Computed values

formula & symmetry & case & theory & result & observed \\
\hline
cubic perovskite CsCaCl3 & Pm-3m & +1.5% biaxial strain in the (110) plane & PBE & cell volume per atom 33.3 Å³ per atom & - \\
CsNaCu6S4 & C2/m, #12 & - & r2SCAN & total magnetic moment per atom 0.00 μ_B/atom & - \\
hexagonal lanthana & P-3m1, #164 & - & PET-OMat-S (machine-learned potential) & cell volume per atom 16.6 Å³ per atom & La2O3 (Ia-3): volume = 18.62 Å³/atom (diffraction) \\
Ba2GaSbO6 & Fm-3m, #225 & - & DD-r2SCANH with spin-orbit coupling & calculated bandgap energy 3.06 eV & - \\
EuGe2-type barium disilicide & - & - & PBEsol & heat of formation -0.44 eV per atom & BaSi2 (Pnma): formation enthalpy = -140 kJ/mol (powder, Knudsen effusion vapour pressures) \\
cadmium silicon phosphide (CdSiP2) & Pmc2_1, #26 & - & r2SCAN & electronic dielectric constant 9.42 & - \\
TiMo3Mn2B4 & Amm2, #38 & - & r2SCAN & site magnetic moment (max.) 2.64 μB; Js 0.00 T; magnitude of the spin polarisation of the Fermi-level density of states 0.0 %; lowest energy among non-FM spin configurations, referenced to FM -5 meV per magnetic atom & - \\
HfTaO3(BO3) & R3, #146 & - & PBE & crystal density 7.44 g cm⁻³; E_compound − E_competing phases 109 meV/atom; atomization energy per atom 7.22 eV per atom & - \\
HeAl2F6 & Fd-3m, #227 & - & the Bethe-Salpeter equation (on r2SCAN's bands) & Eb^BSE (lowest singlet exciton) 2.672 eV; energy of the first bright exciton relative to the lowest singlet exciton 411 meV; total oscillator strength of the lowest bright exciton 12.74 per nm³; oscillator strength of the first bright exciton along its strongest polarization direction 12.7 per nm³; singlet–triplet energy gap ΔEST 343.4 meV & - \\
elpasolite K2NaInF6 & - & - & r2SCAN+rVV10 & crystal density 3.59 g cm⁻³; E_compound − E_competing phases 10 meV/atom; atomization energy per atom 4.12 eV per atom & - \\
NaMnFeO4 & Pc & - & r2SCAN+U & heat of formation -1.85 eV per atom & - \\
A15 Ti3Ir & - & NM calculation & r2SCAN & elastic shear modulus 3.7 GPa; modulus of elasticity 10.9 GPa & - \\
zinc-blende SnGe & - & +0.8% isotropic strain within the (001) plane & r2SCAN+D3(BJ) & density of states N(E) averaged over approximately EF ± 0.2 eV 0.012 states/eV per atom; elastic strain energy 1.038 meV/atom; mean in-plane stress σ∥ (positive = tensile) 0.753 GPa & - \\
TaNb3Ru4 & Cmmm & - & RPBE & density of states N(E) averaged over approximately EF ± 0.2 eV 0.874 states/eV per atom & - \\
rubidium metaborate (RbBO2) & R-3c, #167 & - & r2SCAN & self-trapped hole (STH) binding energy 0.78 eV; hole polaron level depth (ε_pol − E_VBM) 1.93 eV & - \\
AlGaN2 & R-3m, #166 & at the lattice parameters of ScGaN2 & LDA & reciprocal of the direction-averaged inverse hole effective mass 0.775 m0 & - \\
MgIr2 & Fd-3m & - & r2SCAN & total magnetic moment per atom 0.15 μ_B/atom & - \\
lithium oxide (Li2O) & P6_3/mmc, #194 & - & r2SCAN & cell volume per atom 7.6 Å³ per atom & Li2O (Fm-3m): volume = 8.23 Å³/atom (diffraction) \\
Sb2Al2P3As & P3m1, #156 & - & PBEsol & lowest zone-center optical phonon frequency (negative if imaginary) -42.73 cm⁻¹ & - \\
CsLa(CN2)2 & R-3m & - & HSE06 & calculated bandgap energy 4.16 eV & - \\
InAuAgSn & P3m1, #156 & - & PBE & density of states N(E) averaged over approximately EF ± 0.2 eV 0.358 states/eV per atom; Fermi-surface average of vF 10.15 10⁵ m/s & - \\
sodium bismuthate (NaBiO3) & Pnma, #62 & - & the learned potential PET-MAD, at its own relaxed structure and not DFT's & volume per atom (ML potential) 12.92 Å³ per atom; energy with respect to competing phases using a machine-learning interatomic potential 40 meV/atom & NaBiO3 (R-3): volume = 14.31 Å³/atom (diffraction) \\
silver aluminate (AgAlO2) & P6_3/mmc, #194 & - & PET-OMat-S+D3(BJ) (machine-learned potential) & lattice thermal conductivity at room temperature, averaged over x, y and z 44.33 W/(m K); phonon thermal conductivity κph in the plane normal to c at room temperature 47.75 W/(m K); c-axis phonon thermal conductivity κph at room temperature 37.51 W/(m K); average lattice thermal conductivity of the isotopically pure crystal at room temperature 45.02 W/(m K) & - \\
MgTiCl6 & R-3 & - & r2SCAN+rVV10 with independent particles and G0W0's gap & IPA optical dielectric constant 4.12; Abbe number 14.5; spread in the absorption edge across light polarizations 0.09 eV; theoretical maximum solar cell efficiency for a film 500 nm thick 0.1 %; optical absorption coefficient α at 230 nm 36.56 per μm & - \\